According to r2SCAN meta-GGA, Ag<sub>3</sub>BiS<sub>4</sub> [I-42m, tetragonal] (using the Ag<sub>3</sub>BiSe<sub>4</sub> cell parameters) has a mean nearest-neighbor separation of 2.616 angstrom and an average S-site bond length (4 nearest neighbors) of 2.640 angstrom. According to PET-OMat-S (machine-learned potential), LaMnSb2 [P4/nmm] has a G<sub>Hill</sub> of 33.89 GPa, a modulus of elasticity (Hill average) of 81.97 GPa, a ν (Hill average) of 0.209, an aggregate compressional wave velocity V<sub>P</sub> of 3.640 km/s, a transverse sound velocity v<sub>t</sub> of the polycrystalline aggregate of 2.207 km/s and a θ<sub>D</sub> from elastic constants of 244.8 K. At the r2SCAN meta-GGA level, SrAgAs [P63/mmc] shows a main component V<sub>zz</sub> of the EFG tensor at Sr of -0.12 ×10²¹ V/m², a (V<sub>xx</sub> − V<sub>yy</sub>)/V<sub>zz</sub> at the Sr site of 0.00, a magnitude of e²qQ/h at the Sr site of 0.888 MHz, a Sr NQR frequency ν<sub>NQR</sub> (highest line) of 0.148 MHz, a main component V<sub>zz</sub> of the EFG tensor at Ag of 19.2 ×10²¹ V/m² and a (V<sub>xx</sub> − V<sub>yy</sub>)/V<sub>zz</sub> at the Ag site of 0.00. At the r2SCAN meta-GGA level, ScRu2CoGa4 [R-3m] shows a lattice constant a of 4.244 angstrom, a lattice parameter c of 21.67 angstrom, a density ρ of 8.620 g/cm3, a mean nearest-neighbor separation of 2.523 angstrom and a shortest interatomic distance of 2.445 angstrom. According to PBEsol0, NaAgS [F-43m] has a calculated minimum direct energy gap of 1.940 eV. At the r2SCAN+rVV10 level, H<sub>13</sub>LiMg<sub>4</sub>Ru<sub>2</sub> [P6<sub>3</sub>/mmc, hexagonal] shows an atomic volume of 8.6 Å^3/atom. According to r2SCAN+U, the (100) surface of melilite-type Ba<sub>2</sub>CoGe<sub>2</sub>O<sub>7</sub> (O-terminated, with Ba beneath, from the bulk band edges) has a surface ionization energy of 5.57 eV. According to r2SCAN+U, Ba2MnNbO6 [C2/c] (at 600 K) has a Λ<sub>median</sub> of heat-carrying phonons of 25 nm, a median v<sub>g</sub> (heat carriers) of 3.2 km/s and a median lifetime of the phonons responsible for heat conduction of 6.9 ps. At the DFT-LDA level, CuHf<sub>3</sub> [P4/mmm, tetragonal] shows a lowest Γ-point phonon frequency excluding acoustic modes (imaginary reported as negative) of 80.39 cm⁻¹. According to r2SCAN meta-GGA, Ga<sub>5</sub>Rh<sub>4</sub>Y<sub>2</sub> [Fmmm, orthorhombic] has a mean Bader charge on yttrium atoms of 1.77 e, a mean Bader charge on rhodium atoms of -1.06 e and a mean Bader charge on gallium atoms of 0.15 e. At the r2SCAN + SOC level, conduction electrons in TmP<sub>5</sub> (thulium pentaphosphide) [P2<sub>1</sub>/m, monoclinic] (remark: The undoped crystal's own electrons and holes change the coefficient by 10 μV/K or more up to 10¹⁹ per cm³ at 600 K and up to 10¹⁹ at 900 K, and the second set's often at heavier doping and lower temperature too. Those values hang on the gap, and on giving electrons and holes the same relaxation time. r2SCAN usually makes a gap too narrow. In the DFT code and without spin-orbit coupling, HSE06 gives these bands a gap of 0.69 eV) shows an absolute Seebeck coefficient S(T = 600 K) at doping level N = 1e+18 cm⁻³ of -198 μV K⁻¹, an absolute Seebeck coefficient S(T = 600 K) at doping level N = 1e+19 cm⁻³ of -302 μV K⁻¹, an absolute Seebeck coefficient S(T = 600 K) at doping level N = 1e+20 cm⁻³ of -140 μV K⁻¹ and an absolute Seebeck coefficient S(T = 600 K) at doping level N = 1e+21 cm⁻³ of -42 μV K⁻¹. At the HSE06 hybrid DFT level, Ba<sub>4</sub>MgSe<sub>5</sub> [R-3m, rhombohedral] (remark: doubtful: it includes the strain energy of another functional's geometry) shows a ΔH<sub>f</sub> of -2.04 eV/atom. According to r2SCAN+rVV10, Br<sub>2</sub>Cu<sub>2</sub>ITl [P2<sub>1</sub>/m, monoclinic] has an energy separation ΔE to the next valence band of 0.01 eV. At the HSE06 hybrid DFT level, CrIr<sub>2</sub>Ni<sub>9</sub> [P4/mmm, tetragonal] (using the CrFe<sub>2</sub>Ni<sub>9</sub> cell parameters) shows a density of states N(E) averaged over approximately E<sub>F</sub> ± 0.4 eV of 0.405 states/eV per atom, a degree of spin polarisation around E<sub>F</sub> of -29.79 % and a largest local magnetic moment (spin contribution) of 3.288 μ_B. According to r2SCAN meta-GGA, MoPt2-type Pt<sub>2</sub>W has a superconducting gap Δ of 0.20 meV, a relative spread of the superconducting gap of 140 %, a London magnetic penetration depth of 40 nm, a coherence length of 420 nm, a phonon-enhanced Sommerfeld coefficient of 6.1 mJ/(K² mol of formula units) and a D(E<sub>F</sub>) including both spins of 0.57 per eV per atom. At the r2SCAN meta-GGA level, Al<sub>7</sub>Hf<sub>3</sub>Pd<sub>2</sub> [R-3m, rhombohedral] shows an ε<sub>2</sub>^inter(3 eV) of 18 and an ε<sub>2</sub>^inter(5 eV) of 10. According to evGW0 from r2SCAN, Hf<sub>3</sub>O<sub>8</sub>Sn [P1, triclinic] has a smallest direct gap from eigenvalue self-consistent GW0 of 6.04 eV. At the r2SCAN+D3(BJ)-ATM level, Zr2SnS2Se4 [P3m1] shows an atomic volume of 24.9 Å^3/atom. At the r2SCAN+rVV10 level, La<sub>2</sub>PdSb<sub>2</sub> [P6<sub>3</sub>mc, hexagonal] shows a mean Bader atomic volume of lanthanum of 23.6 Å3, a mean Bader atomic volume of palladium of 23.1 Å3 and a mean Bader atomic volume of antimony of 37.5 Å3. According to r2SCAN meta-GGA, C<sub>2</sub>GeS<sub>3</sub>Sc<sub>6</sub> [C2/m, monoclinic] has an optical dielectric constant (real part, 633 nm) of 8.5 and an absorptive part ε<sub>2</sub> of the complex permittivity for 633 nm light of 10. At the PET-OMAD-S (machine-learned potential) level, As<sub>4</sub>GaIn<sub>4</sub>N [I-4, tetragonal] shows an atomic volume of 24.1 Å^3/atom. According to HSE06 + SOC, conduction electrons in HSeY [P-6m2, hexagonal] has an absolute Seebeck coefficient S(T = 300 K) at doping level N = 1e+18 cm⁻³ of -332 μV K⁻¹, an absolute Seebeck coefficient S(T = 300 K) at doping level N = 1e+19 cm⁻³ of -150 μV K⁻¹ and an absolute Seebeck coefficient S(T = 300 K) at doping level N = 1e+20 cm⁻³ of -39 μV K⁻¹. According to r2SCAN+rVV10, Pd3Te8 [R-3] has an ε<sub>2</sub>^inter(3 eV) of 13 and an ε<sub>2</sub>^inter(5 eV) of 4.2. At the EAM (force field) level, AgAl<sub>2</sub>PdTa<sub>2</sub> [C2/m, monoclinic] (remark: doubtful: it relaxed to a cell whose proportions differ from the given one's by over 8%) shows an atomic volume of 17.1 Å^3/atom. At the MPB, on r2SCAN with the gap of HSE06 level, BaPbTi2O6 [R3m] shows a minimum pitch between two waveguides at 532 nm of 633 nm. At the r2SCAN meta-GGA level, InSn<sub>2</sub>Y [P4/mmm, tetragonal] shows a main component V<sub>zz</sub> of the EFG tensor at Sn of 17.5 ×10²¹ V/m² and a (V<sub>xx</sub> − V<sub>yy</sub>)/V<sub>zz</sub> at the Sn site of 0.32. At the HSE06 hybrid DFT level, the (010) surface of Ba<sub>4</sub>Ca<sub>2</sub>Sr<sub>3</sub> [C2/m, monoclinic] (13.3 Å thick) shows a calculated VBM–CBM gap of 0.00 eV. According to r2SCAN+rVV10, AgCl<sub>4</sub>H<sub>2</sub>Rb [I222, orthorhombic] has a 4p-projected electron count per Rb site in the occupied bands of 6.0, a band center ε_4p − E<sub>VBM</sub> of occupied Rb states of -9.26 eV, a 4d-projected electron count per Ag site in the occupied bands of 9.9, a band center ε_4d − E<sub>VBM</sub> of occupied Ag states of -1.63 eV, a 1s-projected electron count per H site in the occupied bands of 0.5 and a band center ε_1s − E<sub>VBM</sub> of occupied H states of -5.88 eV. According to r2SCAN meta-GGA, BiCu<sub>4</sub>P<sub>10</sub> [R3m, rhombohedral] has a calculated electronic band gap E<sub>g</sub> with SOC included of 0.00 eV. According to r2SCAN meta-GGA, AlC<sub>2</sub>GeTi<sub>4</sub> [P-6m2, hexagonal] has a L* of 74, a CIELAB a* of 1, a CIE b* of 2 and a C* value in CIELAB color space of 2. Experiment gives TlScS2 (P63/mmc) a band gap of 1.51 eV (optical). At the revTPSS level, TlScS2 [P63/mmc] shows a calculated VBM–CBM gap of 0.91 eV. According to r2SCAN+U, CrTaO<sub>4</sub> (chromium(III) tantalate) [P2<sub>1</sub>/c, monoclinic] has a conduction-band effective mass at 4° from the c axis of 0.45 m_e, a conduction-band effective mass along b of 0.89 m_e and a m<sub>e</sub>* (4° from a*) of 6.0 m_e.